tetragonal bismuth oxyselenide in I4/mmm by LDA => V/N 18.3 Å³ per atom; vs measured: volume = 18.49 Å³/atom (diffraction)
rhombohedral MgHg(CO₃)₂ in R3̄ by r2SCAN => bulk modulus 106 GPa
hexagonal NiMn₂S₃ in P6₃/mcm by r2SCAN+rVV10 => magnetic moment 0.00 μB/atom
BaLaFe2O6 in P4/mmm by r2SCAN => formation energy per atom -2.51 eV atom⁻¹
GaAlO3 in R3c, -1.5% biaxial strain in the (10-10) plane by PBEsol => c 13.00 angstrom, crystal density 5.376 g/cc, mean distance to the closest neighbouring atom 1.869 angstrom, minimum distance from Al to its nearest neighbors 1.851 angstrom, longest Al bond length in the first coordination shell 1.974 angstrom, perpendicular strain ε⊥ along the (101̄0) normal 1.094 %
cubic RhIrAl₂ in Fm3̄m by phonons alone in PBEsol, at 300 K => electronic mean free path ℓ at T = 300 K 57.2 nm
cubic Sn₅Si₃ in P4̄3m by PBEsol => isotropic aggregate VP 4.451 km/s, isotropic aggregate VS 2.539 km/s, Debye temperature ΘD from the average sound velocity 274.1 K
orthorhombic Li₂PbO₂ in Fdd2 by r2SCAN => electron band mass 0.65 m_e
TaNb2CN2 in P-6m2 by r2SCAN => min. optical phonon freq. at Γ (imag. as negative) 130.2 cm⁻¹
tetragonal NaTlSe₂ in I4₁/amd by r2SCAN => magnetic moment 0.00 μB/atom
cubic K₃NaF₄ in Pm3̄m by HSE06 => calculated energy gap 7.86 eV
orthorhombic K₂NiSb₂ in Cmmm by r2SCAN => V/N 30.3 Å³ per atom
Zn2STe in R3m, -0.5% uniaxial strain along [0001] by PBEsol => V/N 23.4 Å³ per atom
tetragonal Na₂HgGeO₄ in I4̄ by r2SCAN, with polar phonons by Feynman's polaron => large-polaron mass m_pol (electrons) 0.573 m_e
cubic LaRuCdH₆ in F4̄3m by r2SCAN => V/N 10.5 Å³ per atom
GdTiMoN4 in C2/m by r2SCAN => magnetic moment 0.98 μB/atom